First-principles data

Task: estimate the r2SCAN+rVV10 result for BaCu2S2 (space group Pnma).
Answer: bulk modulus K 78 GPa

Task: estimate the Stillinger-Weber (force field) result for trigonal ordered Hg<sub>0.5</sub>Zn<sub>0.5</sub>Se<sub>0.5</sub>Te<sub>0.5</sub> (space group P3m1, No. 156).
Answer: bulk modulus K 53 GPa

Task: estimate the r2SCAN+rVV10 result for Ca2Ag2Hg (space group C2/m).
Answer: bulk modulus K 51 GPa

Task: estimate the r2SCAN result for orthorhombic Y<sub>3</sub>GaSi (space group Cmmm, No. 65).
Answer: bulk modulus K 72 GPa

In experiments on BiFeO3 (R3c), the bulk modulus is 100 GPa (powder, synchrotron XRD in a diamond anvil cell at room temperature).
Q: What does r2SCAN+U give for β-bismuth ferrite (space group Pnma, No. 62)?
A: The bulk modulus K is 181 GPa.

Q: What does r2SCAN give for orthorhombic SrCaZnGa (space group Amm2, No. 38)?
A: The bulk modulus K is 31 GPa.

Task: estimate the r2SCAN result for orthorhombic La<sub>4</sub>CoSn<sub>8</sub> (space group Pmm2, No. 25).
Answer: bulk modulus K 55 GPa

Q: What does r2SCAN give for Nb5Cu (space group Cmmm)?
A: The bulk modulus K is 172 GPa.